Calculations on Na5CuO2S (P4/mmm) with DFT (r2SCAN) yield an a of 4.511 Å and a lattice parameter c of 8.107 Å. In the lab, it shows a = 4.55, c = 8.192 Å (diffraction).